Calculated properties

Calculations on ReGdH₉ in P6̄m2 (element: H) with a learned potential, harmonic, on a structure that the potential relaxed and DFT didn't yield a ratio of the lowest phonon gap's upper edge to its lower (1 if there is no gap) by a learned potential of 1.15, a zero-point energy by a learned potential of 177.5 meV per atom, a vibrational entropy at 298 K by a learned potential of 119 J/(mol K), a mean frequency of H's vibrations by a learned potential of 1142 cm⁻¹ and a root-mean-square displacement of H along one axis at 298 K by a learned potential of 0.162 Å.

With PET-OMAD-S (machine-learned potential), we obtain for Ru₄Ti₃Sc in Im3̄m a mean linear thermal expansion coefficient at 300 K of 8.048 10⁻⁶/K, a mean Grüneisen parameter at 300 K of 1.749, a heat capacity at constant pressure at 300 K of 185.12 J/(mol K) and an entropy at 298.15 K of 219.28 J/(mol K).

Calculations on In₂Li₃ in R3̄m with PET-OMAD-S (machine-learned potential) yield a lowest optical phonon at the zone centre (negative if imaginary) of 99.27 cm⁻¹, a mean linear thermal expansion coefficient at 300 K of 28.94 10⁻⁶/K, a thermal expansion coefficient across the c axis at 300 K of 29.36 10⁻⁶/K, a thermal expansion coefficient along the c axis at 300 K of 28.10 10⁻⁶/K, a mean Grüneisen parameter at 300 K of 1.391 and a heat capacity at constant pressure at 300 K of 117.45 J/(mol K).

With a learned potential, harmonic, at constant volume, on a structure that the potential relaxed and DFT didn't, we obtain for ZnLi₂O₂ in Fdd2 a harmonic heat capacity at 298 K by a learned potential of 91.5 J/(mol K).

With PET-OMat, harmonic (on a structure that the potential relaxed and DFT didn't), we obtain for ZnPt₅Mn₂ in P4/mmm a ratio of the lowest phonon gap's upper edge to its lower (1 if there is no gap) by a learned potential of 1, a zero-point energy by a learned potential of 25.0 meV per atom, a vibrational entropy at 298 K by a learned potential of 309.6 J/(mol K) and a harmonic heat capacity at 298 K by a learned potential of 192.0 J/(mol K).

Calculations on Ga₂Pt₂Dy in P4/nmm with r2SCAN, quasi-harmonic to first order, at constant pressure, with the electrons' part, if any yield a heat capacity at constant pressure at 300 K by r2SCAN of 124.0 J/(mol K).

With GGA-PBEsol, we obtain for antifluorite Na₂Se a lowest optical phonon at the zone centre (negative if imaginary) of 158.5 cm⁻¹, a mean linear thermal expansion coefficient at 300 K of 26.85 10⁻⁶/K, a mean Grüneisen parameter at 300 K of 1.328, a heat capacity at constant pressure at 300 K of 74.19 J/(mol K) and an entropy at 298.15 K of 111.51 J/(mol K).

Calculations on Ga3PSb2 in Imm2 with PET-OMAD-S (machine-learned potential) yield a lowest optical phonon at the zone centre (negative if imaginary) of 55.69 cm⁻¹, a mean linear thermal expansion coefficient at 300 K of 6.726 10⁻⁶/K, a mean Grüneisen parameter at 300 K of 0.748, a heat capacity at constant pressure at 300 K of 140.28 J/(mol K) and an entropy at 298.15 K of 210.30 J/(mol K).

Calculations on ThAs in Fm3̄m with PET-MAD, quasi-harmonic to first order, at constant pressure, on a structure that the potential relaxed and DFT didn't yield a heat capacity at constant pressure at 300 K by a learned potential of 48.8 J/(mol K).

Calculations on L12 Al₃Sc with GGA-PBEsol yield a lowest optical phonon at the zone centre (negative if imaginary) of 240.6 cm⁻¹, a mean linear thermal expansion coefficient at 300 K of 12.61 10⁻⁶/K, a mean Grüneisen parameter at 300 K of 1.569, a heat capacity at constant pressure at 300 K of 91.16 J/(mol K) and an entropy at 298.15 K of 93.56 J/(mol K). In experiments on Al3Sc (Pm-3m), the linear thermal expansion coefficient is 16 10⁻⁶/K (polycrystal, 298 to 1173 K, push-rod dilatometry).

With self-consistent phonons (a learned potential corrected by PBEsol, on DFT's structure as the potential relaxed it when warm), we obtain for PbBr₂ in P2₁/m (temperature: 300) a vibrational entropy at 300 K by SCPH in a potential corrected to PBEsol of 155.4 J/(mol K) and a temperature from which it is stable by SCPH in a potential corrected to PBEsol of 0.0 K. When PbBr2 (C23, Pnma) is measured, the standard entropy is 161.4 J/(mol K) (298 K).

With PET-OMAD-S (machine-learned potential), we obtain for cubic diamond (C) (6 GPa) a mean linear thermal expansion coefficient at 300 K of 1.273 10⁻⁶/K, a mean Grüneisen parameter at 300 K of 0.897, a heat capacity at constant pressure at 300 K of 6.370 J/(mol K) and an entropy at 298.15 K of 2.441 J/(mol K). When C (diamond, Fd-3m) at ambient pressure is measured, the linear thermal expansion coefficient is 1 10⁻⁶/K (298 K), the Grüneisen parameter is 1.1 (derived from expansion, compressibility and heat capacity), the heat capacity is 6.25 J/(mol K) (273 to 373 K) and the standard entropy is 2.4 J/(mol K) (298 K).

With GGA-PBE, we obtain for ordered Ta₀.₅Nb₀.₅ in Pm3̄m a mean linear thermal expansion coefficient at 300 K of 7.276 10⁻⁶/K, a mean Grüneisen parameter at 300 K of 1.748, a heat capacity at constant pressure at 300 K of 25.35 J/(mol K) and an entropy at 298.15 K of 39.29 J/(mol K).

With a learned potential, harmonic, at constant volume, on a structure that the potential relaxed and DFT didn't, we obtain for NiNa₂Cl₆ in P2₁/c (element: Na) a harmonic heat capacity at 298 K by a learned potential of 207.9 J/(mol K).

Calculations on SnPtCa in Pnma (element: Sn) with PBEsol, harmonic yield a ratio of the lowest phonon gap's upper edge to its lower (1 if there is no gap) by PBEsol of 1, a zero-point energy by PBEsol of 23.8 meV per atom, a vibrational entropy at 298 K by PBEsol of 119.7 J/(mol K), a mean frequency of Sn's vibrations by PBEsol of 130 cm⁻¹, a mean force constant of Sn by PBEsol of 134 N/m and a root-mean-square displacement of Sn along one axis at 0 K by PBEsol of 0.0367 Å.

Calculations on B2 AlNi with GGA-PBEsol yield a mean linear thermal expansion coefficient at 300 K of 11.77 10⁻⁶/K, a mean Grüneisen parameter at 300 K of 1.926, a heat capacity at constant pressure at 300 K of 45.90 J/(mol K) and an entropy at 298.15 K of 51.46 J/(mol K). Experimentally, it has a linear thermal expansion coefficient of 15 10⁻⁶/K, a heat capacity of 45.9 J/(mol K) (300 K) and a standard entropy of 12.93 cal/(mol K) (CsCl type, 298 K).

Calculations on L10 ZnPt with PET-OMAD-S (machine-learned potential) yield a lowest optical phonon at the zone centre (negative if imaginary) of 157.2 cm⁻¹, a mean linear thermal expansion coefficient at 300 K of 12.27 10⁻⁶/K, a mean Grüneisen parameter at 300 K of 2.406, a heat capacity at constant pressure at 300 K of 49.18 J/(mol K) and an entropy at 298.15 K of 75.64 J/(mol K).

With PET-OMAD-S (machine-learned potential), we obtain for TaTi3C4 in Pm-3m a mean linear thermal expansion coefficient at 300 K of 6.964 10⁻⁶/K, a mean Grüneisen parameter at 300 K of 1.890, a heat capacity at constant pressure at 300 K of 141.84 J/(mol K) and an entropy at 298.15 K of 115.84 J/(mol K).

With GGA-PBEsol, we obtain for ordered AlAs₀.₅P₀.₅ in P3m1 a lowest optical phonon at the zone centre (negative if imaginary) of 82.56 cm⁻¹, a mean linear thermal expansion coefficient at 300 K of 3.057 10⁻⁶/K, a mean Grüneisen parameter at 300 K of 0.442, a heat capacity at constant pressure at 300 K of 42.86 J/(mol K) and an entropy at 298.15 K of 49.44 J/(mol K).

With a learned potential, harmonic, on a structure that the potential relaxed and DFT didn't, we obtain for Nb₂ScAs in Cmcm a ratio of the lowest phonon gap's upper edge to its lower (1 if there is no gap) by a learned potential of 1, a zero-point energy by a learned potential of 34.7 meV per atom and a vibrational entropy at 298 K by a learned potential of 118.8 J/(mol K).

With PET-OMAD-S (machine-learned potential), we obtain for ordered Sn₀.₃₇₅Si₀.₆₂₅ in P4̄m2 a lowest optical phonon at the zone centre (negative if imaginary) of 54.26 cm⁻¹, a mean linear thermal expansion coefficient at 300 K of 3.018 10⁻⁶/K, a mean Grüneisen parameter at 300 K of 0.394, a heat capacity at constant pressure at 300 K of 22.00 J/(mol K) and an entropy at 298.15 K of 29.27 J/(mol K).

With LDA, we obtain for zincblende ZnS in F4̄3m (10 GPa) a mean Grüneisen parameter at 300 K of 0.278, a heat capacity at constant pressure at 300 K of 43.24 J/(mol K) and an entropy at 298.15 K of 54.90 J/(mol K). Experiment gives ZnS (sphalerite, F-43m) at ambient pressure a heat capacity of 10.8 cal/(mol K) (298 K) and a standard entropy of 57.7 J/(mol K) (298.15 K). Experiment gives ZnS (zincblende, F-43m) at ambient pressure a Grüneisen parameter of -0.14 (low-temperature limit, from thermal expansion).

Calculations on Ge₅Si in I4̄m2 with GGA-PBEsol yield a lowest optical phonon at the zone centre (negative if imaginary) of 75.90 cm⁻¹, a mean linear thermal expansion coefficient at 300 K of 5.498 10⁻⁶/K, a mean Grüneisen parameter at 300 K of 0.708, a heat capacity at constant pressure at 300 K of 136.20 J/(mol K) and an entropy at 298.15 K of 180.36 J/(mol K).

With GGA-PBEsol, we obtain for AuNb₇ in Im3̄m a mean linear thermal expansion coefficient at 300 K of 7.457 10⁻⁶/K, a mean Grüneisen parameter at 300 K of 1.867, a heat capacity at constant pressure at 300 K of 196.48 J/(mol K) and an entropy at 298.15 K of 273.44 J/(mol K).